HSE06+SOC predicts that valence-band holes in CaC4O4 (I4_1/amd) (remark: The holes are so heavy that they may hop rather than move in bands, which the calculation assumes) has a peak thermoelectric power factor per relaxation time at room temperature of 18 ×10¹⁰ W/(m K² s), a peak thermoelectric power factor per relaxation time at 600 K of 17 ×10¹⁰ W/(m K² s) and a peak thermoelectric power factor per relaxation time at 900 K of 14 ×10¹⁰ W/(m K² s). DFT-r2SCAN gives Y3Rh2PdSn3 (P-62m) a bulk elastic modulus of 110 GPa. r²SCAN+rVV10 shifted to the HSE06 gap gives InSe3 (P1) a real part of the refractive index at 589 nm with the electric field 25° off the a axis of 3.24, a refractive index at 589 nm in a direction 8° from the b axis of 3.41 and a refractive index n for 589 nm light polarised at 36° to the c axis of 3.83. DFT-r2SCAN predicts that Zn2SiO5 (Imm2) has an energy above the convex hull of 115 meV/atom, an energy of cohesion of 4.60 eV/atom and a theoretical density of 3.65 g cm⁻³. r²SCAN+U gives MnIn2F6 (Pnma) a theoretical density of 4.43 g cm⁻³ and a decomposition energy (negative if stable) of 28 meV/atom. DFT-r2SCAN gives LaPdAuSn2 (P2_1/m) an absorption cross section per particle volume (C_abs/V) for a small sphere immersed in water, 400 to 700 nm of 19 μm²/μm³ and an absorption cross section per particle volume (C_abs/V) for a small sphere immersed in water, 700 to 1350 nm of 6.4 μm²/μm³. DFT-r2SCAN predicts that AgCrSnSe3 (Cmcm) has an energy above the convex hull of 56 meV/atom, an energy of cohesion of 3.36 eV/atom, a theoretical density of 6.03 g cm⁻³ and a formation energy per atom including spin-orbit coupling of -0.486 eV/atom. r²SCAN+rVV10 predicts that Cd2SnAs4 (Pnma) has a vibrational free energy F_vib at T = 50 K of 25 meV/atom, a vibrational free energy F_vib at T = 100 K of 19 meV/atom, a vibrational free energy F_vib at T = 200 K of -6 meV/atom, a vibrational free energy F_vib at T = 298 K of -43 meV/atom, a vibrational free energy F_vib at T = 600 K of -197 meV/atom and a vibrational free energy F_vib at T = 1000 K of -461 meV/atom. BEEF-vdW gives monoclinic KClO3 (P2_1/m) a calculated smallest valence-to-conduction band separation at the same k-point of 5.55 eV. In the lab, it shows a band gap of 8.0 eV (reflection and photoemission yield spectra). DFT-r2SCAN gives DyCd2SbO6 (R3) (remark: 4f levels left out) an energy above the convex hull of 6 meV/atom, a theoretical density of 7.64 g cm⁻³ and a formation energy per atom including spin-orbit coupling of -2.089 eV/atom. DFT-r2SCAN gives Ra2OsO6 (Fm-3m) a ⟨V_Bader⟩(Ra) of 26.0 Å3, a ⟨V_Bader⟩(Os) of 8.5 Å3 and a ⟨V_Bader⟩(O) of 14.5 Å3. r²SCAN's bands fitted to HSE06's (with spin-orbit coupling) predicts that marcasite-type OsTe2 (temperature: 300, bands: hse06, carriers: electrons, doping: 19) has an input bandgap (HSE06+SOC) of 1.07 eV.